Computed values

C16H13IOSe (P-1)
functional: r2SCAN+rVV10
theoretical electronic band gap: 2.65 eV

MgCd2ZnTe4 (I-4)
functional: r2SCAN
theoretical electronic band gap: 1.73 eV

Pt4SnSi3S4 (P1)
functional: LDA
theoretical electronic band gap: 0.82 eV

C4H14Cl2N2OV (C2/c)
functional: HSE06
theoretical electronic band gap: 4.28 eV

Tl2Hg3Te4 (C2/c)
functional: DD-RSH-CAM with spin-orbit coupling
theoretical electronic band gap: 1.17 eV
measured: optical gap = 0.9 eV (at an unstated temperature)

Y6Ag3Al (P21/m)
functional: r2SCAN
theoretical electronic band gap: 0.00 eV

TlBa2NbO6 (R-3)
functional: HSE06
theoretical electronic band gap: 3.71 eV

NbSeSH (R3m), superlattice period 2 + 2
functional: DD-r2SCANH
theoretical electronic band gap: 2.14 eV

Co2Sn3Pb (Fmm2), P = 2 GPa
functional: r2SCAN
theoretical electronic band gap: 0.00 eV

SmTbBr3 (C2/m)
functional: HSE06
remark: 4f levels left out
theoretical electronic band gap: 1.13 eV

YSc2In2N5 (Cm), +3% biaxial strain in the (001) plane
functional: DD-PBE0
theoretical electronic band gap: 2.03 eV

Li2Fe2O(PO4)2F (P1)
functional: r2SCAN+U
theoretical electronic band gap: 0.72 eV